Crystal  Symmetry  System  lab value  Method  Remark  Atomic volume [Å³/atom]
Sr2SH2  I4/mmm  -  -  SCAN  -  18.9
stannite-type HgCu2GeS4  -  +0.5% equibiaxial strain in (110)  unstrained HgCu2GeS4 (I-42m): volume 19.84 Å³/atom (diffraction)  r²SCAN+SOC  -  20.0
monoclinic Bi11Sr8AsO38  P2  -  -  r²SCANh  -  15.3
TiSnWO7  Cm  -  -  r²SCAN+rVV10  -  13.1
tetragonal Sn2Mn2Y  I4/mmm  -  -  PBEsol  not the ground state  19.8
monoclinic CeCa2Br6  C2/m  -  -  r²SCAN+rVV10  -  33.2
HfB2O5  Pmn21  -  -  r2SCAN  -  9.2
rhombohedral NiFeCo2S6  R3  under uniaxial strain of -0.75% in the [0001] direction  -  PBEsol  -  13.5
triclinic OsLi2CsBr8  P-1  -  -  r²SCAN+rVV10  -  29.4
orthorhombic Bi6In5Ba4  Cmc21  -  -  r²SCAN+rVV10  -  36.5
orthorhombic Cs2P2SO5  Imm2  -1% equibiaxial strain in (001)  -  LDA  -  21.0
monoclinic BiSb3Te6  Cm  -  -  rVV10  -  35.4
tetragonal niobium monoarsenide (NbAs)  I41md  -  volume 17.39 Å³/atom (diffraction)  LDA  -  16.8
NiAuAgSn2  P3m1  -  -  HSE06  -  19.4
trigonal HfInRbCl6  P-31c  -  -  r²SCAN+rVV10  -  31.3
tetragonal Ba2Zn4Ge3Bi  P-4m2  -  -  r2SCAN  -  23.3
rock salt magnesia  -  -  volume 9.35 Å³/atom (300 K, diffraction)  r2SCAN  -  9.3
MoSeF7  P1  -  -  r²SCAN+U+rVV10  -  14.5
C2H6N4Se2  P21/c  at 1.5 GPa  -  PET-MAD-S 1.6+D3(BJ) (machine-learned potential)  -  10.3
TaNb3C2N2  P3m1  -  -  HSE12+SOC  -  11.0
ZnMn2Br6  C2/c  -  -  r²SCAN+U+rVV10  -  27.7
Ti4Pd2Zn5  P2/m  -  -  r2SCAN  -  15.4
PtVO4  I41md  -  -  r²SCAN+U  -  10.4
tetragonal Ta2ZrNbSi2  I4mm  -  -  PBEsol  -  17.1
AgBiTe2  R-3m  -  AgBiTe2 (P-3m1): volume 29.89 Å³/atom (diffraction)  r2SCAN  -  29.7
hexagonal NbKS2  P-6m2  -  NbKS2 (P63/mmc): volume 19.65 Å³/atom (diffraction)  PBEsol  -  19.5
monoclinic TaAlCaO5  P21/c  -  volume 12.47 Å³/atom (170 K, diffraction)  r2SCAN  -  12.6
La3Ru2Ag  P4/mmm  -  -  r2SCAN  -  24.1
rock salt aluminium nitride  -  under uniaxial strain of +1.5% in the [001] direction  unstrained AlN (P63mc): volume 10.43 Å³/atom (diffraction)  PBEsol  -  8.3
orthorhombic NbTaO4  Cmmm  -  -  r2SCAN  -  11.8
HfZrTiSe6  P312  -  -  rVV10  -  24.8
PbHf3O7  P21/m  -  -  PBEsol  -  14.3